1. NbRuSb half-Heusler: PET-OMAD-S (machine-learned potential) lowest zone-centre optic mode frequency (negative when imaginary) 182.7 1/cm, average linear thermal expansion coefficient at 300 K 6.823 10⁻⁶/K, thermodynamic Grüneisen parameter γ_th at 300 K 1.676, C_P(T = 300 K) 71.04 J/(mol K), S(298.15 K) 95.28 J/(mol K)
2. silver thioarsenate (Ag3AsS4) (I-42m), element: Ag: PET-MAD, harmonic, at constant volume, on a structure that the potential relaxed and DFT didn't lattice specific heat C_v at 298 K (harmonic phonons, ML potential) 185.6 J/(mol K)
3. alpha-scandium (Sc): PBEsol lowest zone-centre optic mode frequency (negative when imaginary) 135.6 1/cm, average linear thermal expansion coefficient at 300 K 8.982 10⁻⁶/K, thermodynamic Grüneisen parameter γ_th at 300 K 0.881, C_P(T = 300 K) 25.10 J/(mol K), S(298.15 K) 34.02 J/(mol K) [experiment: linear thermal expansion coefficient = 10.2 10⁻⁶/K (polycrystal, 295 K, CRC Handbook value), Grüneisen parameter = 1.16 (hcp (α), 298 K), heat capacity = 25.51 J/(mol K) (α, 298 K), standard entropy = 8.28 cal/(mol K) (α, 298 K)]
4. NaCl-type rubidium bromide (RbBr), at 3 GPa: PBE C_P(T = 300 K) 50.20 J/(mol K), S(298.15 K) 99.64 J/(mol K) [experiment: RbBr (Fm-3m) at ambient pressure: heat capacity = 52.8 J/(mol K) (298.15 K), standard entropy = 109.96 J/(mol K) (298 K)]
5. GdRuH3 (Pm-3m), element: H: a learned potential, harmonic, on a structure that the potential relaxed and DFT didn't first phononic band gap edge ratio from a machine-learned interatomic potential (upper/lower, 1 when there is no gap) 2.61, zero-point energy from a machine-learned potential 109.0 meV per atom, MLIP vibrational entropy S_vib at 298 K 94.5 J/(mol K), centroid of the H partial VDOS from a machine-learned force field (MLFF) 901 1/cm, one-dimensional root-mean-square displacement of hydrogen at 298 K (MLIP) 0.165 Å
6. cubic Laves phase LuCo2 (Fd-3m), double counting: fixed, kelvin: 600: PBEsol+DMFT at 600 K with a fixed double counting, paramagnetic DMFT bandgap E_g in the PM phase 0.0 eV, m*/m_DFT from DMFT 1.7, γ_DMFT per f.u. 13.1 mJ/(mol K²), max. long-lived local moment m_z (DMFT, PM phase) 0.4 Bohr magnetons, largest DMFT instantaneous local moment m_inst along the spin quantisation axis 1.51 Bohr magnetons [experiment: LuCo2 (Fd-3m): band gap = 0 eV (a metal, no gap), Sommerfeld coefficient = 26.55 mJ/(mol K²) (zero field, at 0 K, low-temperature heat capacity)]
7. ThAlGeSi (Cmcm): PBEsol, quasi-harmonic to first order, at constant pressure heat capacity at constant pressure at 300 K by PBEsol 96.8 J/(mol K)
8. CsTc2As2 (I4/mmm): a learned potential, harmonic, at constant volume, on a structure that the potential relaxed and DFT didn't lattice specific heat C_v at 298 K (harmonic phonons, ML potential) 117.5 J/(mol K)
9. In2NP (R3m): PET-OMAD-S (machine-learned potential) S(298.15 K) 113.08 J/(mol K)
10. rocksalt lead sulphide (PbS), at 2 GPa: PET-OMAD-S (machine-learned potential) average linear thermal expansion coefficient at 300 K 18.21 10⁻⁶/K, thermodynamic Grüneisen parameter γ_th at 300 K 2.074, C_P(T = 300 K) 49.88 J/(mol K), S(298.15 K) 88.32 J/(mol K) [experiment: PbS (Fm-3m) at ambient pressure: Grüneisen parameter = 1.94 (derived from expansion, compressibility and heat capacity), standard entropy = 91.2 J/(mol K) (298.15 K, evaluated compilation); PbS (galena, Fm-3m) at ambient pressure: linear thermal expansion coefficient = 19 10⁻⁶/K (300 K), heat capacity = 49.6 J/(mol K) (273 K)]
11. ZnAl2GeN4 (I-42m), element: Ge: r2SCAN+rVV10, harmonic, at constant volume harmonic heat capacity C_V at 298 K (r2SCAN) 128.8 J/(mol K)
12. Au4Hg3 (R-3m): PET-OMAD, quasi-harmonic to first order, at constant pressure (on a structure that the potential relaxed and DFT didn't) constant-pressure heat capacity at 300 K from a machine-learning potential 181.3 J/(mol K)
13. TmAu2 (I4/mmm): PBEsol, harmonic phonon entropy at 298 K calculated with the PBEsol functional 141.3 J/(mol K), lowest cell-doubling zone-boundary phonon frequency from PBEsol (imaginary frequencies given as negative) 36 1/cm, PBEsol maximum zone-center phonon frequency without the nonanalytic term 134 1/cm, centroid of the PBEsol phonon density of states 92 1/cm, zero-point vibrational energy calculated with PBEsol 17.1 meV per atom, top-to-bottom frequency ratio of the lowest-lying gap in the PBEsol phonon spectrum (1 when there is no gap) 1
14. Ta3Os (Pm-3n): PBEsol, quasi-harmonic to first order, at constant pressure heat capacity at constant pressure at 300 K by PBEsol 98.0 J/(mol K)
15. Ac2Ni2Cl (P-6m2), element: Cl: PET-MAD, harmonic (on a structure that the potential relaxed and DFT didn't) first phononic band gap edge ratio from a machine-learned interatomic potential (upper/lower, 1 when there is no gap) 1, zero-point energy from a machine-learned potential 18.6 meV per atom, MLIP vibrational entropy S_vib at 298 K 231.0 J/(mol K), lattice specific heat C_v at 298 K (harmonic phonons, ML potential) 122.0 J/(mol K), centroid of the Cl partial VDOS from a machine-learned force field (MLFF) 92 1/cm, one-dimensional root-mean-square displacement of chlorine at 298 K (MLIP) 0.179 Å
16. tantalum metal (Ta) (Im-3m): PBEsol average linear thermal expansion coefficient at 300 K 6.591 10⁻⁶/K, thermodynamic Grüneisen parameter γ_th at 300 K 1.763, C_P(T = 300 K) 25.42 J/(mol K), S(298.15 K) 41.25 J/(mol K) [experiment: linear thermal expansion coefficient = 6.5 10⁻⁶/K (body-centered cubic), Grüneisen parameter = 1.7 (298 K), heat capacity = 25.3 J/(mol K) (273 to 373 K, mean over range), standard entropy = 41.51 J/(mol K) (bcc, 298 K)]
17. BeZnSn2Sb4 (P-42m): PET-OMAD, harmonic (on a structure that the potential relaxed and DFT didn't) first phononic band gap edge ratio from a machine-learned interatomic potential (upper/lower, 1 when there is no gap) 1.79, zero-point energy from a machine-learned potential 29.3 meV per atom, MLIP vibrational entropy S_vib at 298 K 313.6 J/(mol K), lattice specific heat C_v at 298 K (harmonic phonons, ML potential) 186.4 J/(mol K)
18. Hf3ScN4 (Pm-3m): PET-OMAD-S (machine-learned potential) average linear thermal expansion coefficient at 300 K 5.903 10⁻⁶/K, thermodynamic Grüneisen parameter γ_th at 300 K 1.514, C_P(T = 300 K) 155.04 J/(mol K), S(298.15 K) 157.04 J/(mol K)
19. PbFeGe3O7(OH)2·H2O (P2_1/m): harmonic phonons (r2SCAN+U, with PBEsol+U's Born charges) mean phonon wavenumber at the r²SCAN+U level 652 1/cm, highest r2SCAN+U phonon frequency 3523 1/cm, zero-point vibrational energy (ZPVE) calculated with r2SCAN+U 121.2 meV per atom, vibrational heat capacity C_v at 298 K from r2SCAN+U harmonic phonons 306 J/(mol K)
20. rocksalt scandium monoselenide (ScSe), at: L: PBEsol, harmonic top-to-bottom frequency ratio of the lowest-lying gap in the PBEsol phonon spectrum (1 when there is no gap) 1, zero-point vibrational energy calculated with PBEsol 29.6 meV per atom, phonon entropy at 298 K calculated with the PBEsol functional 69.6 J/(mol K), lowest phonon frequency at the L point (PBEsol, imaginary modes shown as negative) 76 1/cm
21. InAlN2 (R3m): PBEsol S(298.15 K) 66.12 J/(mol K)
22. fcc nickel hydride (NiH): PBEsol, quasi-harmonic to first order, at constant pressure heat capacity at constant pressure at 300 K by PBEsol 36.0 J/(mol K)
23. Ba4Bi3 (I-43d): a learned potential, quasi-harmonic to first order, at constant pressure, on a structure that the potential relaxed and DFT didn't constant-pressure heat capacity at 300 K from a machine-learning potential 177.1 J/(mol K)
24. Zn2SSe (P3m1): PET-OMAD-S (machine-learned potential) lowest zone-centre optic mode frequency (negative when imaginary) 60.74 1/cm, average linear thermal expansion coefficient at 300 K 6.992 10⁻⁶/K, α_⊥c(300 K) 6.979 10⁻⁶/K, α_c at 300 K 7.018 10⁻⁶/K, thermodynamic Grüneisen parameter γ_th at 300 K 0.786, C_P(T = 300 K) 93.00 J/(mol K)
25. Nb2BN (Cmcm): PET-OMAD, quasi-harmonic to first order, at constant pressure (on a structure that the potential relaxed and DFT didn't) constant-pressure heat capacity at 300 K from a machine-learning potential 76.4 J/(mol K)
26. Mg4AgPd3Sb4 (P-43m): PBEsol average linear thermal expansion coefficient at 300 K 13.39 10⁻⁶/K, thermodynamic Grüneisen parameter γ_th at 300 K 1.755, C_P(T = 300 K) 294.1 J/(mol K), S(298.15 K) 434.6 J/(mol K)
27. rocksalt lanthanum bismuthide: PBEsol with the coupling to phonons Sommerfeld constant γ 0.70 mJ/(mol K²) [experiment: Sommerfeld coefficient = 0.95 mJ/(mol K²) (NaCl type)]
28. layered LiRhO2: PBEsol C_P(T = 300 K) 79.28 J/(mol K), S(298.15 K) 69.04 J/(mol K), mean long-wavelength refractive index 2.729
29. half-Heusler MgNiSb: PBEsol lowest zone-centre optic mode frequency (negative when imaginary) 178.0 1/cm, average linear thermal expansion coefficient at 300 K 13.16 10⁻⁶/K, thermodynamic Grüneisen parameter γ_th at 300 K 1.697, C_P(T = 300 K) 72.30 J/(mol K), S(298.15 K) 95.04 J/(mol K)
30. Li2SrMg2Pt (P-3m1), element: Sr: a learned potential, harmonic, on a structure that the potential relaxed and DFT didn't first phononic band gap edge ratio from a machine-learned interatomic potential (upper/lower, 1 when there is no gap) 1.26, zero-point energy from a machine-learned potential 36.5 meV per atom, MLIP vibrational entropy S_vib at 298 K 198.6 J/(mol K), centroid of the Sr partial VDOS from a machine-learned force field (MLFF) 63 1/cm
31. 1T-Li2NiO2: harmonic phonons (r2SCAN, with PBE+U's Born charges) upper-to-lower edge frequency ratio of the lowest phonon band gap (r2SCAN, 1 if no gap) 1, r²SCAN maximum phonon frequency ω_max 728 1/cm, r2SCAN wavenumber of the lowest Γ-point optical phonon (negative when imaginary) 277 1/cm, harmonic heat capacity C_V at 298 K (r2SCAN) 90.0 J/(mol K)
32. CaMgTl2 (Fm-3m): PBEsol, quasi-harmonic to first order, at constant pressure, with the electrons' part, if any heat capacity at constant pressure at 300 K by PBEsol 102.0 J/(mol K)